Electron affinity
- Ga: 0.30 eV
- N: no stable anion
- S: 2.08 eV
- U: 0.31 eV
- Bi: 0.94 eV
- Sb: 1.05 eV